Calculations on MnCrVO5 in C2/c with PBE+U yield a volume of 12.7 Å³/atom.
Calculations on Hf2Sc3KCs2S10 in Cm with r2SCAN+rVV10 yield a static εr of 14.1.
With DFT-r2SCAN, we obtain for VCaO3 in Pnma a maximum magnetic moment on an individual atom of 0.71 Bohr magnetons, a μ_0M_s of 0.17 T and an energetic preference for ferromagnetism over the lowest-lying alternative ordering of 0.0 meV per magnetic atom.
Calculations on zinc-blende boron nitride ((111) plane strained biaxially by +1%) with DFT-PBE yield an orientationally averaged effective hole mass (harmonic average) of 0.522 mₑ, a strain energy of 3.707 meV per atom and a mean in-plane stress σ∥ (positive = tensile) of 9.744 GPa.
Calculations on SnSe (stannous selenide) in Pnma with HSE06+D3 yield a volume of 25.1 Å³/atom. In experiments on SnSe (Fm-3m), the volume is 27.27 Å³/atom (diffraction).
Calculations on TaGeAs in I4mm with DFT-r2SCAN yield a calculated density of 11.16 g/cm^3, an E_hull (compound itself excluded from the hull) of 209 meV per atom, a cohesion energy of 5.12 eV atom⁻¹ and a density of states at the Fermi level of 0.38 per eV per atom.
Calculations on RhTeCl in Pmmn with r2SCAN+rVV10 yield a net spin moment of 0.00 μB per atom.
Calculations on KH3 in Cmcm with DFT-PBE yield a calculated E_gap of 3.70 eV.